Task: estimate the r2SCAN result for AlCuNiHf [F-43m].
Answer: E_form -0.5 eV/atom

Q: What does r2SCAN give for BaZr4Si2 [P-1]?
A: The E_form is -0.6 eV/atom.

Q: What does r2SCAN give for SnAg2MgS4 [P-42m]?
A: The E_form is -0.7 eV/atom.

Task: estimate the HSE06 result for Be2SeS [P3m1].
Answer: E_form -1.0 eV/atom

Task: estimate the r2SCAN result for In5Au4Sr [C2/m].
Answer: E_form -0.4 eV/atom

Task: estimate the r2SCAN+rVV10 result for NiAuO5N [P-1].
Answer: E_form -0.4 eV/atom

Q: What does r2SCAN give for Sn2RuLa6 [P-62m]?
A: The E_form is -0.6 eV/atom.

Task: estimate the r2SCAN result for IrRh3Y2Ge4 [P-4m2].
Answer: E_form -0.9 eV/atom

Q: What does PBEsol give for ordered Hg0.5Zn0.5Se0.125S0.125Te0.75 [P1]?
A: The E_form is -0.3 eV/atom.

Q: What does r2SCAN give for Al2CuSc2 [C2/m]?
A: The E_form is -0.4 eV/atom.

Task: estimate the PET-OMat-S (machine-learned potential) result for NbScC2 [R-3m].
Answer: E_form -0.6 eV/atom

Q: What does PBEsol give for Tl4HClBr2 [P2/m]?
A: The E_form is -0.5 eV/atom.

Q: What does HSE06 give for Zr2PtAu [P4/mmm] (remark: doubtful: it includes the strain energy of another functional's geometry)?
A: The E_form is -0.7 eV/atom.

Task: estimate the r2SCAN result for Tl2Cr2AsS6 [C2/m].
Answer: E_form -0.7 eV/atom

Q: What does r2SCAN+D3(BJ) give for bismuth tellurium iodide (BiTeI) [C2/m]?
A: The E_form is -0.5 eV/atom.
As measured, BiTeI (P3m1) has a formation enthalpy of -82.58 kJ/mol (298 K, EMF data of Aliev and Babanly 2008).

Q: What does r2SCAN give for SrIn7 [Fm-3m]?
A: The E_form is -0.2 eV/atom.

Q: What does r2SCAN give for WO2Br2 [P4/mmm]?
A: The E_form is -1.6 eV/atom.
In experiments on WO2Br2 (phase not stated), the formation enthalpy is -170.3 kcal/mol (298 K).

Task: estimate the r2SCAN result for Cs3AlH6 [Fm-3m].
Answer: E_form -0.3 eV/atom

Q: What does r2SCAN+rVV10 give for ordered BSe0.5S0.5 [R3m]?
A: The E_form is -0.3 eV/atom.

Q: What does r2SCAN give for dysprosium sesquioxide (Dy2O3) [C2/m]?
A: The E_form is -3.9 eV/atom.
Measurements on Dy2O3 (Ia-3) find a formation enthalpy of -1863.1 kJ/mol (298 K).

Q: What does r2SCAN+U give for PuK3Rb3I8 [R-3m]?
A: The E_form is -1.7 eV/atom.

Task: estimate the r2SCAN+rVV10 result for CuCs5PoO2 [P4/mmm].
Answer: E_form -1.2 eV/atom

Task: estimate the r2SCAN result for AuRh2Nb [Pmmn].
Answer: E_form -0.4 eV/atom

Q: What does LDA give for RuIrCaGe2 [I-4m2] (remark: doubtful: it includes the strain energy of another functional's geometry)?
A: The E_form is -0.6 eV/atom.

Task: estimate the r2SCAN+rVV10 result for C32H26N2O2S4 [P-1].
Answer: E_form -0.1 eV/atom

Q: What does r2SCAN+rVV10 give for Sc2I3 [C2/m]?
A: The E_form is -1.2 eV/atom.

Q: What does LDA give for ordered Cs0.5K0.5InPb [P4mm] (remark: doubtful: it includes the strain energy of another functional's geometry)?
A: The E_form is -0.2 eV/atom.

Q: What does PBEsol give for Ga3BNSb3 [Amm2]?
A: The E_form is 0.1 eV/atom.

Q: What does r2SCAN+rVV10 give for AuPaI6 [P-1]?
A: The E_form is -0.8 eV/atom.

Q: What does r2SCAN give for Ca2BaI5Br [Cm]?
A: The E_form is -2.1 eV/atom.

Task: estimate the r2SCAN result for TaMgF6 [P-1].
Answer: E_form -3.5 eV/atom

Task: estimate the r2SCAN+U result for NiHfB2O6 [Pnn2].
Answer: E_form -2.6 eV/atom